First-principles data

Fe5GeTe2 (Cm, #8) by r2SCAN+rVV10 => volume 18 Å³/atom
antifluorite sodium telluride, -2.4% biaxial strain in the (001) plane by DFT (PBEsol) => hole mass (harmonic mean over directions) 0.608 m_e, energy relative to the unstrained cell 5.369 meV/atom, mean in-plane stress, positive in tension -0.942 GPa
NaEuGaF6 (P3, #143) by r2SCAN+rVV10 (remark: the magnetic order is undecided) => magnetic moment 0.8 μB/atom
LiMoZn6 (Fm-3m, #225) by DFT (r2SCAN) => density 7.32 g/cm³, energy above competing phases -41 meV/atom, cohesive energy 2.17 eV/atom, states at Fermi level 0.15 per eV per atom
NaCu2SiO4 (I-42m, #121) by DFT (r2SCAN) => magnetic moment 0.1 μB/atom
calcite-type aluminum orthoborate (R-3c, #167) by DFT (r2SCAN) => hole self-trapping energy 0.62 eV, depth of the self-trapped hole's level 1.91 eV
Tl2Ba3O5Br2 (I4/mmm) by hybrid DFT (HSE06) => calculated least direct gap 1.60 eV
cubic perovskite rubidium magnesium fluoride (Pm-3m, #221) by DFT (PBE) => lattice constant a 4.123 Å, density 3.952 g/cm³, mean distance to the nearest neighbour 2.232 Å, mean distance from Rb to its 12 nearest neighbours 2.915 Å
ScCu2Si2 (I4/mmm, #139) by DFT (r2SCAN) => volume 14 Å³/atom
HgMgSnSe2S2 (C2) by DFT-LDA => calculated smallest direct gap 1.117 eV
magnesium aluminate spinel (Fd-3m, #227), -3% uniaxial strain along [001] by LAK => electron effective mass 0.39 m_e
orthorhombic nickel germanide by DFT (PBE) => volume 14 Å³/atom [measured: volume 13.40 Å³/atom (diffraction)]